Simulation summary

At the r2SCAN with HSE06 band edges level, a titanium vacancy (V_Ti) in indium titanate (Pnma, #62) shows a zero phonon line (hole capture at charge 0) of 1.86 eV and a classical barrier to nonradiative capture (hole capture at charge 0) of 0.12 eV. According to r2SCAN+rVV10 shifted to the HSE06 gap, V₃WSe₈ (Cm, #8) has a theoretical onset above band gap of 0.11 eV, a direct absorption at 589 nm of 24 per μm and an efficiency of an ideal solar cell 0.5 μm thick by direct absorption of 21.0 %. At the r2SCAN+U level, rubidium hexafluoronickelate(IV) (Fm3̄m, #225) shows a vibrational free energy (50 K) of 50 meV/atom, a vibrational free energy (100 K) of 46 meV/atom, a vibrational free energy (200 K) of 29 meV/atom, a vibrational free energy (298 K) of 4 meV/atom, a vibrational free energy (600 K) of -113 meV/atom and a vibrational free energy (1000 K) of -324 meV/atom. According to r2SCAN+rVV10, monoclinic HfZrO₄(001) [ferroelectric hafnia (100)] with a SiO₂(001) [I4̄2d] overlayer, coincidence cell 2 has a work of separation of 3.18 J/m², a shortest distance across of 1.64 Å and an interface dipole of 0.747 eV. According to PBEsol, PbHOBr (P63mc) has a lowest optical phonon at the zone centre (negative if imaginary) of 27.69 cm⁻¹. According to r2SCAN+rVV10, Mn₃Ga(001) with a TbZn(100) overlayer has a work of separation of 2.90 J/m², a shortest distance across of 2.47 Å and a contact potential of -0.0573 eV. According to r²SCAN, BaSrPb₂Cd₄O₈ (I4/mmm, #139) has a net magnetic moment of 0.00 μB per atom. At the r²SCAN level, SnNb(PO₄)₂ (C2/m, #12) shows a Neel temperature of 15 K, a mean field temperature of 43 K, a Curie Weiss temperature of -43 K, a magnon bandwidth of 23 meV and a fastest magnon speed of 16 km/s. At the r²SCAN level, Sc₃Ni₄B₄C₃ (I4/mmm, #139) shows an interband ε2 (3 eV) of 12 and an interband ε2 (5 eV) of 7.8. According to MACE-MPA-0 (machine-learned potential), TaTi₂C₂N (P3m1, #156) has a lowest optical phonon at the zone centre (negative if imaginary) of 111.0 cm⁻¹. At the HSE06 level, Sr₂LaFe₂RuO₉ (P3̄m1, #164) (remark: doubtful) shows a theoretical band gap of 1.05 eV. At the r2SCAN+rVV10 with HSE06 band edges level, substitutional yttrium on the cadmium site (Y_Cd) in cadmium telluride (P6₄22, #181) shows a transition level above valence band (+1/0) of 0.92 eV and a transition level below conduction band (+1/0) of 0.00 eV. At the r2SCAN+rVV10 with HSE06 band edges level, R-3c AlF3(01-12) on R3m InGaZnO4(11-20) shows a valence offset (film less substrate) of -4.06 eV and a conduction offset (film less substrate) of 3.70 eV. At the r²SCAN level, Ba₃Ag₂Al₇ (R3̄m, #166) shows a reflectance (450 nm) of 56 %, a reflectance (550 nm) of 62 %, a reflectance (633 nm) of 59 % and a reflectance (650 nm) of 59 %. According to r²SCAN, Co₃Al₄ (R3̄m, #166) has a formation energy of -0.40 eV per atom. According to r²SCAN, Hf₃Zn (Pm3̄m, #221) has a mean Bader charge (Hf) of 0.40 e and a mean Bader charge (Zn) of -1.20 e. According to r²SCAN, CaCu5-type NdPt₅ has a highest mode slope of 2.8 cm-1/GPa, a highest mode Gruneisen parameter of 2.50, a least Gruneisen parameter of modes from 50 cm-1 of 2.2 and a bulk modulus of 199 GPa. According to r2SCAN+rVV10, K2BaCeS4 (Imma) has a hole mass (along b) of 1.1 m_e, a hole mass (along a) of 1.4 m_e and a hole mass (along c) of 1.4 m_e. According to MVS, LuSe₂ (C2/m, #12) has a theoretical smallest direct gap of 1.988 eV. At the rev-vdW-DF2 level, tetragonal yttrium dicarbide (I4/mmm, #139) (biaxial ε_∥ = +1%, (001) plane) shows a volume of 14.1 Å³ per atom. In experiments on unstrained YC2 (I4/mmm), the volume is 13.95 Å³/atom (diffraction). According to PET-MAD-S 1.6 (machine-learned potential), FrNaCuPo₂ (I4̄m2, #119) (remark: doubtful: it relaxed to a cell whose proportions differ from the given one's by over 8%) has a lowest optical phonon at the zone centre (negative if imaginary) of 25.49 cm⁻¹. According to HSE06, LiLu₂NbO₆ (P2₁/c, #14) (biaxial ε_∥ = -0.8%, (010) plane) (remark: doubtful) has a hole mass (harmonic mean over directions) of 2.958 m_e. According to r2SCAN + spin-orbit coupling, electron carriers in TiIrZnAl (F4̄3m, #216) (remark: The undoped crystal's own electrons and holes change the coefficient by 10 μV/K or more up to 10¹⁹ per cm³ at 600 K and up to 10²⁰ at 900 K, and the second set's often at heavier doping and lower temperature too. Those values, of which some even have their sign reversed, hang on the gap, and on giving electrons and holes the same relaxation time. HSE06 gives these bands a gap of 0.71 eV) has a Seebeck coefficient at 300 K (doping 1e+18 per cm³) of -634 μV/K, a Seebeck coefficient at 300 K (doping 1e+19 per cm³) of -445 μV/K, a Seebeck coefficient at 300 K (doping 1e+20 per cm³) of -252 μV/K and a Seebeck coefficient at 300 K (doping 1e+21 per cm³) of -96 μV/K. At the r²SCAN level, Ti2Rh5Al (Pbam) shows a colour CIELAB (L*) of 81, a colour CIELAB (a*) of 1, a colour CIELAB (b*) of -3 and a colour CIELAB (C*) of 3.